tetragonal NiRhAl2 in P4/mmm; GGA-PBE; formation energy from the elements: -0.84 eV per atom
rhombohedral Nb2AsTe2 in R-3m; r2SCAN+rVV10; mass density: 7.27 g/cc; E_compound − E_competing phases: 112 meV atom⁻¹; atomisation energy per atom: 4.87 eV per atom; DOS at EF: 0.60 per eV per atom
rhombohedral NaNCSe in R3m; GW (G0W0@PBE); calculated minimum direct energy gap: 5.738 eV
Ba3Si6N4O9 in P3, +3% biaxial strain in the (0001) plane, other dimensions held; GGA-PBEsol; energy relative to the unstrained structure: 17.71 meV atom⁻¹; ⟨σ∥⟩ (tension positive): 6.562 GPa
orthorhombic LaAuAl in Pnma; r²SCAN; mass density: 8.67 g/cc; E_compound − E_competing phases: 23 meV atom⁻¹; atomisation energy per atom: 4.44 eV per atom; DOS at EF: 0.81 per eV per atom
RbNaMg2F6 in I4mm; r²SCAN; volume per atom: 12.7 Å^3/atom
tetragonal La3Nb2N6 in I4/mmm; GGA-PBE; B0: 155 GPa
HfWN2 in Imm2; GGA-PBE; volume per atom: 11.0 Å^3/atom
tetragonal LaPaO4 in P4/mmm; r2SCAN+rVV10; formation energy from the elements: -4.00 eV per atom
rock-salt manganous sulfide; GGA-PBE; mass density: 4.05 g/cc; atomisation energy per atom: 3.90 eV per atom; vs experiment: density = 3990 kg/m³ (298 K), cohesive energy = 4.03 eV per atom
wurtzite zinc monoxide in P6_3mc; r²SCAN; ε∞ (r2SCAN): 4.37; vs experiment: electronic permittivity = 3.75 (wurtzite)
rhombohedral CaAgCuF6 in R-3; r²SCAN (remark: the magnetic order is undecided); maximum magnetic moment on an individual atom: 1.21 Bohr magnetons; Js: 0.00 T; energy by which FM order is favored over the best competing order: -1 meV per magnetic atom
antifluorite Be2Si; r²SCAN; mass density: 2.08 g/cc; DOS at EF: 0.121 per eV per atom
trigonal tellurium in P3_121; PBE+D3+SOC; wavenumber of the lowest-lying optical phonon at the Brillouin zone centre (negative if imaginary): 85.28 1/cm
tetragonal Cs2NiCl4 in I4/mmm; GGA-PBE; volume per atom: 30.6 Å^3/atom
orthorhombic Cu2Te3 in Immm; r²SCAN; magnetic moment: 0.00 μB per atom
hexagonal YCuSi in P6_3/mmc; r²SCAN; mass density: 5.37 g/cc; E_compound − E_competing phases: -66 meV atom⁻¹; atomisation energy per atom: 4.97 eV per atom; DOS at EF: 0.41 per eV per atom
Ag3Rh in Pm-3m; PET-OMAD-S (machine-learned potential); formation energy from the elements: 0.26 eV per atom
LiSnP in P63mc; r²SCAN; volume per atom: 22.6 Å^3/atom
tetragonal CaAu2Ge2 in I4/mmm; GGA-PBE; mass density: 9.08 g/cc; E_compound − E_competing phases: 22 meV atom⁻¹; atomisation energy per atom: 3.54 eV per atom; DOS at EF: 0.31 per eV per atom; vs experiment: density = 9.58 g/cm³ (ThCr2Si2 type, X-ray density, X-ray diffraction)
orthorhombic Ca5Sb3F in Pnma; r²SCAN; mass density: 3.86 g/cc; E_compound − E_competing phases: -57 meV atom⁻¹; atomisation energy per atom: 3.88 eV per atom
B3 aluminum monophosphide; GGA-PBE; calculated Eg: 1.63 eV; vs experiment: band gap = 2.52 eV
orthorhombic RbAuO2 in Cmcm; GGA-PBE; mass density: 5.65 g/cc; E_compound − E_competing phases: -160 meV atom⁻¹; atomisation energy per atom: 3.33 eV per atom; vs experiment: density = 6.2 g/cm³ (KCuO2 type, X-ray diffraction)
monoclinic V2O3(SO4)2 in P2_1/c; r²SCAN; mass density: 2.77 g/cc; E_compound − E_competing phases: -58 meV atom⁻¹; atomisation energy per atom: 4.96 eV per atom
CoGeO3 in R3c; r2SCAN+U; maximum magnetic moment on an individual atom: 2.56 Bohr magnetons; Js: 0.00 T; energy by which FM order is favored over the best competing order: -6.6 meV per magnetic atom; vs experiment: CoGeO3 (C2/c): ordered moment = 2.86 μB (single crystal, for Co, 3 K, single-crystal neutron diffraction)
zinc-blende ZnS, under an applied pressure of 3 GPa; GGA-PBEsol; volume per atom: 18.6 Å^3/atom; vs experiment: ZnS (F-43m) at ambient pressure: volume = 20.51 Å³/atom (diffraction)
Li2SrCl4 in I-42m; r2SCAN+rVV10; volume per atom: 22.1 Å^3/atom
NaCl-type potassium hydride; GGA-PBE; volume per atom: 23.1 Å^3/atom; vs experiment: volume = 23.15 Å³/atom (diffraction)
zinc-blende GaP in F-43m, +1.6% biaxial strain in the (001) plane; GW (G0W0@LDA); calculated minimum direct energy gap: 2.396 eV; vs experiment: unstrained GaP (F-43m): smallest direct gap = 2.78 eV (E0 end point of the alloy series)
alpha-GeTe in R3m; rev-vdW-DF2; formation energy from the elements: -0.10 eV per atom; vs experiment: formation enthalpy = -7.8 kcal/mol, or -0.169 eV/atom (298 K)
tetragonal CsAuCl3 perovskite in I4/mmm; evGW0; calculated Eg: 1.25 eV
wurtzite indium mononitride in P6_3mc, +2.4% isotropic strain within the (0001) plane; AM05+SOC (remark: doubtful: the gap is so narrow that the bands may be crossed or inverted); calculated Eg: 0.02 eV; vs experiment: unstrained InN (P63mc): band gap = 0.7 eV (approximate)